DFT results

Calculations on Ag₇Se (space group No. 225) with r2SCAN yield a spectral reflectance R(λ) at 450 nm of 60 %, a spectral reflectance R(λ) at 550 nm of 71 %, a spectral reflectance R(λ) at 633 nm of 77 % and a spectral reflectance R(λ) at 650 nm of 77 %.

Calculations on In₂Zn₃Sr₃ (space group No. 63) with r2SCAN yield a bare Drude plasma energy of 3.08 eV, a smallest principal Drude plasma energy ħω_p of 2.29 eV, a ħω of the lowest plasmon of 10.60 eV, a plasmonic quality factor −ε1/ε2 at 633 nm of 0.33, a fraction of incident sunlight absorbed by an opaque specimen of 40 % and a fraction of daylight transmitted by a 10-nm-thick film of 28 %.

Calculations on Ag on C's site in C (space group Fd-3m) with HSE06 yield a PL FWHM (300 K, hole capture, initial charge -1) of 0.28 eV.

Calculations on a Li-for-Ge substitution in KGeH₃ (space group No. 11) (atomic chemical potentials pinned by the products of host decomposition) with r2SCAN with HSE06 band edges yield a ΔEf(q = +1) with the Fermi energy at the VBM of -0.43 eV and a ΔEf(q = -1) with the Fermi energy at the VBM of 3.50 eV.

With r2SCAN, we obtain for Ga₄CuRuSc₂ (space group No. 38) an ε2^inter(3 eV) of 16 and an ε2^inter(5 eV) of 9.8.

With r2SCAN, we obtain for Ca3Pd7Ag2 (space group R-3m) a spectral width of the indefinite-permittivity range of 0.00 eV and an interband ε2 averaged over 800–2500 nm of 36.

Calculations on Be₂MgS₃ (space group No. 9) with HSE06 yield a formation enthalpy of -1.26 eV/atom.

With r2SCAN+DMFT at 600 K with a fixed double counting, we obtain for YFeSi (space group P4/nmm) (double counting: fixed, bands: r2scan, kelvin: 600) a magnetic-ion contribution to the states at the poorer edge of the DMFT gap (0 if there is no gap or a wide band sets it) of 0.00 %.

Calculations on Pd2Ni (space group I4/mmm) (+1% uniaxial strain along [001]) with vdW-DF-C09 yield a density of states within about 0.2 eV of the Fermi energy of 1.565 states/eV per atom, a mean Fermi velocity ⟨vF⟩ of 2.734 10⁵ m/s, a spin polarization near the Fermi level of -72.32 % and a maximum spin magnetic moment on a single atom of 0.866 μ_B.

Calculations on BiTeSe (space group C2/m) (at 300 K) with r2SCAN+rVV10 yield a median heat-carrier speed in the most thermally conductive direction of 1.2 km/s and a median τph (heat carriers, highest-κ direction) of 14 ps.

With r2SCAN, we obtain for a Ni₂La₃N₃P₂(100) slab (space group No. 139) (5.7 Å slab) a density of states within about 0.2 eV of the Fermi energy of 0.510 states/eV per atom.

Calculations on Ni₄CaSi (space group No. 65) with r2SCAN yield a mass per unit volume of 6.27 g/cm3, an energy relative to competing phases of -20 meV atom⁻¹, a cohesive energy of the solid of 4.63 eV/atom and a D(EF) of 0.48 per eV per atom.

With r2SCAN, we obtain for MgCo6SbAs3 (space group P-6m2) a plasma energy ħω_p of 1.45 eV, a root-mean-square Fermi velocity of 1.86 ×10⁵ m/s, an electrical resistivity times electron MFP of 49.0 ×10⁻¹⁶ Ω m², an ωp,min of 0.86 eV, a max. plasma freq. of 2.20 eV and a resistivity–mean free path product along the best axis of 23.8 ×10⁻¹⁶ Ω m².

Calculations on FeK₃O₃ (space group No. 12) (at T = 300 K) with r2SCAN+U yield an a-axis phonon thermal conductivity κph of 1.6 W m-1 K-1, a lattice thermal conductivity along [010] of 1.1 W m-1 K-1 and a lattice part of the thermal conductivity along c of 1.2 W m-1 K-1.

Calculations on InAgCuZr (space group No. 216) with r2SCAN yield a Re(ε) at 633 nm of 0.93 and an Im(ε) at 633 nm of 15.

With r2SCAN, we obtain for AgTiF₆ (space group No. 2) ((001) biaxial strain, ε = +0.5%) a unit-cell edge length a of 5.096 Å, a unit-cell parameter b of 5.225 Å, a c lattice constant of 5.496 Å, a mass per unit volume of 4.016 g/cm3, a ⟨dNN⟩ of 1.899 Å and a shortest Ti–neighbor distance in the first coordination shell of 1.829 Å. Measurements on AgTiF6 (P-1) find a = 5.16, b = 5.161, c = 5.675 Å (powder, on the paper's own axes).

Calculations on P-6m2 MoP(10-11) on I4/mcm Ba3TiS5(001) with r2SCAN+rVV10 yield a shortest nearest-neighbour distance across the interface of 2.42 Å and an interface dipole of 1.17 eV.

With r2SCAN, we obtain for Sn₄CaBa (space group No. 216) a mass per unit volume of 5.89 g/cm3.

Calculations on TlCu3O2 (space group P2) with HSE06 yield a calculated direct band gap of 0.836 eV.

Calculations on AlGaInP₃ (space group No. 25) with PET-OMat-S (machine-learned potential) yield a Voigt–Reuss–Hill shear modulus of 40.99 GPa, an E_Hill of 103.2 GPa, a Poisson's ratio (Hill) of 0.259, an empirical Vickers hardness estimate of 6.190 GPa, a longitudinal acoustic velocity (polycrystalline average) of 5.813 km/s and an isotropic aggregate VS of 3.314 km/s.

Calculations on Mn₄BC (space group No. 97) with SevenNet-l3i5 (machine-learned potential) (remark: without LO-TO splitting) yield a highest Γ-point phonon frequency of 536 1/cm.

Calculations on a pyrite-type ZnS₂(100) slab (top layer S, then Zn) with r2SCAN yield an isotropic part of the surface stress tensor (positive for tension) of 1.7 N/m.

With r2SCAN, we obtain for AlGa₂InAs₄ (space group No. 38) a volume per atom of 24.2 Å³/atom.

Calculations on RuSbO₄ (space group No. 109) with r2SCAN yield a TN of 20 K, a mean-field ordering temperature of 41 K, a TCW of -58 K, a magnon bandwidth W of 23 meV and a spin-wave velocity along the fastest direction of 7.3 km/s.